DFT results

formula & space group & system & expt. & functional & remark & result \\
\hline
SrGe(BO$_3$)$_2$ & R$\bar{3}$, rhombohedral & at 300 K & - & DFT-r2SCAN & - & median free path ℓ of the phonons that carry heat 49 nm; v$_{median}$ of heat-carrying phonons 3.7 km s⁻¹; median lifetime of heat-carrying phonons 12 ps \\
Mg$_2$ZrRh$_3$ & P$\bar{3}$m1, trigonal & - & - & DFT-r2SCAN & - & average Bader charge of Mg 1.58 e; average Bader charge of Zr 1.65 e; average Bader charge of Rh -1.60 e \\
Ca2NiC2 & P-3m1 & (010) surface, 8.9 Å film & - & DFT-HSE06 & - & density of states within about 0.2 eV of the Fermi energy 0.398 states/eV per atom \\
BaGaTaO5 & C2/c & holes & - & HSE06 + spin-orbit coupling & - & Seebeck coefficient S at T = 300 K and doping concentration 1e+18 cm⁻³ 708 uV/K; Seebeck coefficient S at T = 300 K and doping concentration 1e+19 cm⁻³ 510 uV/K; Seebeck coefficient S at T = 300 K and doping concentration 1e+20 cm⁻³ 313 uV/K; Seebeck coefficient S at T = 300 K and doping concentration 1e+21 cm⁻³ 124 uV/K \\
Ba4PtZn3 & Pmm2 & - & - & DFT-r2SCAN & - & density of states at the Fermi energy 0.87 per eV per atom \\
Zr$_2$Pd$_2$Bi & P4/mbm, tetragonal & - & - & DFT-r2SCAN & - & Fermi-level density of states g(E$_F$) in the presence of SOC 0.44 per eV per atom \\
Ti$_5$Cu & Cmmm, orthorhombic & - & - & MACE-MPA-0 (machine-learned potential) & doubtful: it relaxed to a cell whose proportions differ from the given one's by over 8%; without LO-TO splitting & maximum zone-center phonon frequency (no LO-TO splitting) 206 cm^-1 \\
YSH & P6$_3$/mmc, hexagonal & +2% biaxial strain in the (11-20) plane, other dimensions held & - & DFT-r2SCAN & - & lowest zone-center optical phonon frequency (negative if imaginary) 113.3 cm^-1 \\
SrLu$_2$O$_4$ & Pnma, orthorhombic & - & - & r²SCAN + spin-orbit coupling & - & valence-band spin splitting Δ$_v$ 0.00 meV; valence-band spin-splitting coefficient α 0.00 eV Å; spin splitting of the conduction band 0.00 meV; spin-splitting parameter α of the conduction band 0.00 eV Å \\
Na$_2$CoO$_3$ & C2/m, monoclinic & - & - & r²SCAN+U shifted to the HSE06 gap & - & refractive index n for 589 nm light polarised at 9° to the c axis 2.26; n(589 nm) nearly ⊥ bc 2.60; refractive index n along [010] at λ = 589 nm 2.69 \\
tetragonal BiOBr & P4/nmm & - & volume 20.64 Å³/atom (diffraction) & r²SCAN+rVV10 & - & average volume per atom 20.9 A^3/atom \\
La$_6$ZnGe & I4/mmm, tetragonal & - & - & DFT-r2SCAN & - & ε″ (interband, 0.5 eV) 107; ε″ (interband, 0.75 eV) 73; ε″ (interband, 1 eV) 62; ε″ (interband, 1.25 eV) 43; ε″ (interband, 1.5 eV) 32; ε″ (interband, 2 eV) 24 \\
Pd$_3$Ge & I4/mcm, tetragonal & - & - & DFT-r2SCAN & - & G 48 GPa; Young's modulus 130 GPa \\
NH4Ti(C2O4)2·2H2O & P6422 & - & - & r²SCAN+U+rVV10 & - & electric field gradient (EFG) V$_{zz}$ at nitrogen nuclei -0.27 ×10²¹ V/m²; quadrupole asymmetry parameter for nitrogen 0.40; modulus of the nitrogen nuclear quadrupole coupling e²Qq/h 0.131 MHz; highest-frequency N NQR line 0.112 MHz; electric field gradient (EFG) V$_{zz}$ at titanium nuclei -7.65 ×10²¹ V/m²; quadrupole asymmetry parameter for titanium 0.67 \\
Fe$_3$Zn$_5$ & Cmmm, orthorhombic & - & - & DFT-r2SCAN & - & ε″ (interband, 0.5 eV) 49; ε″ (interband, 0.75 eV) 35; ε″ (interband, 1 eV) 21; ε″ (interband, 1.25 eV) 19; ε″ (interband, 1.5 eV) 16; ε″ (interband, 2 eV) 12 \\
tetragonal In(101)/tetragonal TaP(101), coincidence cell 4 & - & - & - & r²SCAN+rVV10 & - & interfacial work of separation 1.89 J m-2; shortest film–substrate distance 2.83 angstrom; contact potential difference (CPD) -0.773 eV \\